Task: estimate the r2SCAN result for CuMnGaS3 (space group Cm).
Answer: volume 19.5 Å³/atom

Task: estimate the r2SCAN result for BaGeSi (space group Pmmm).
Answer: calculated band gap 0.00 eV

Task: estimate the r2SCAN result for Y5Ge3C (space group P63/mcm).
Answer: resistivity times mean free path along worst axis 72.9 ×10⁻¹⁶ Ω m²

Q: What does r2SCAN+SOC give for Zr2Al4C5 (space group R-3m) (remark: The undoped crystal's own electrons and holes change the coefficient by 10 μV/K or more up to 10²¹ per cm³ at 300 K, up to 10²¹ at 600 K and up to 10²¹ at 900 K, and the second set's often at heavier doping and lower temperature too. Those values, of which some even have their sign reversed, hang on the overlap, and on giving electrons and holes the same relaxation time. r2SCAN can close a real gap. HSE06 gives these bands no gap)?
A: The undoped Seebeck coefficient (a, 300 K) is -3 μV/K, the undoped Seebeck coefficient (a, 600 K) is -6 μV/K, the undoped Seebeck coefficient (a, 900 K) is -8 μV/K, the undoped Seebeck coefficient (c, 300 K) is -12 μV/K, the undoped Seebeck coefficient (c, 600 K) is 0 μV/K and the undoped Seebeck coefficient (c, 900 K) is 19 μV/K.

Task: estimate the r2SCAN result for MgCuGaSe3 (space group Cm).
Answer: volume 23.3 Å³/atom

Q: What does derived from HSE06, and from the study of a defect (r2SCAN, against HSE06's band edges) give for Zr replacing Ta (ZrTa) in Ca4Ta6O19 (space group I23)?
A: The distance of the dopant's acceptor level from the nearer band edge is 1.14 eV.

Task: estimate the r2SCAN result for YNiSn4 (space group Cmmm).
Answer: permittivity at 633 nm (ε1) -5.8 and permittivity at 633 nm (ε2) 24

Q: What does LDA give for KHCl2 (space group R-3m) (on the lattice of TlHCl2)?
A: The lowest optical phonon at the zone centre (negative if imaginary) is 87.60 cm⁻¹, the mean electronic relative permittivity is 2.213, the long-wavelength refractive index (mean over directions) is 1.488 and the birefringence (extraordinary less ordinary index) is 0.195.

Q: What does HSE06 give for a (001)-oriented surface of orthorhombic perovskite ScCrO3 (top layer O, then 2 O and Sc, from the bulk band edges)?
A: The surface electron affinity is 1.68 eV.

Q: What does r2SCAN give for SnP4O12 (space group Pbcn)?
A: The volume is 14.1 Å³/atom.

Task: estimate the r2SCAN+rVV10 result for a (10-11)-oriented surface of CaMg2Sb2 (space group P-3m1) (top layer Mg, then Sb, from the bulk band edges).
Answer: surface electron affinity 2.71 eV

Task: estimate the HSE06+SOC result for the junction between Ge0.0625Si0.9375 and Ge0.28125Si0.71875, coherently strained to (001)-oriented Si.
Answer: electron barrier from the first layer into the second 0.0725 eV, hole barrier from the first layer into the second -0.231 eV, calculated first layer's gap 1.07 eV and calculated second layer's gap 0.915 eV

Task: estimate the r2SCAN result for La3Mn2Si2N3 (space group I4/mmm).
Answer: shear modulus 70.7 GPa, Young's modulus 176 GPa, Poisson ratio 0.24, density 6.22 g/cm³, hydrostatic bulk modulus 113 GPa and universal anisotropy index 0.47

Task: estimate the r2SCAN+SOC result for Cr2NiIr (space group Pmm2).
Answer: magnetic anisotropy constant 9.31 MJ/m³ and magnetic anisotropy energy 1.5 meV per magnetic atom

Task: estimate the r2SCAN+rVV10 with the gap of HSE06, with independent particles result for KAg3Te2 (space group C2/m).
Answer: film's extinction coefficient k at 193 nm 1.84 and film's refractive index n at 193 nm 1.46

Q: What does r2SCAN give for Fe2Ga2Ge3 (space group I4/mmm)?
A: The volume is 15.1 Å³/atom.

Q: What does r2SCAN give for Y6InAl2 (space group Immm)?
A: The resistivity times mean free path along worst axis is 61.2 ×10⁻¹⁶ Ω m².

Task: estimate the r2SCAN result for CrB-type VB (uniaxial strain ε = -0.8% along [010]).
Answer: lattice constant a 3.035 Å, lattice constant b 7.941 Å, lattice constant c 2.959 Å, density 5.751 g/cm³, mean distance to the nearest neighbour 2.005 Å and shortest distance from V to its first shell of neighbours 2.223 Å
In the lab, VB (Cmcm) shows a = 3.062, b = 8.05, c = 2.973 Å (295 K, diffraction, on the paper's own axes). In the lab, unstrained VB (Cmcm) shows a density of 5.62 g/cm³ (X-ray density).

Task: estimate the r2SCAN result for the (11-20) surface of LuTa4Re3Os2 (space group R-3m).
Answer: work function 4.58 eV

Q: What does r2SCAN give for Mg2HfZrN4 (space group P2/m)?
A: The energy of formation is -1.63 eV/atom.

Q: What does PBEsol give for a (11-20)-oriented surface of MoRu7 (space group P-6m2) (5.4-Å-thick slab)?
A: The density of states within about 0.2 eV of the Fermi level is 1.408 states/eV per atom.

Q: What does HSE06 give for BeSiP2 (space group Pna21)?
A: The density is 2.479 g/cm³, the mean distance to the nearest neighbour is 2.184 Å, the lattice constant a is 6.214 Å, the lattice constant b is 7.192 Å, the lattice constant c is 5.939 Å and the mean distance from the P site to its 4 nearest neighbours is 2.210 Å.

Q: What does r2SCAN+rVV10 give for a cubic Bi2Ir2O7 (100)/tetragonal NiSi3P4 (100) junction?
A: The shortest distance across is 1.54 Å.

Task: estimate the r2SCAN with HSE06 band edges result for F on S's site in AgTaS3 (space group Cmcm) (site 4c at 0 0.9 0.25, in the growth that favours it most).
Answer: formation energy with Fermi level at valence band top (charge +1) 1.07 eV and formation energy with Fermi level at valence band top (charge 0) 1.43 eV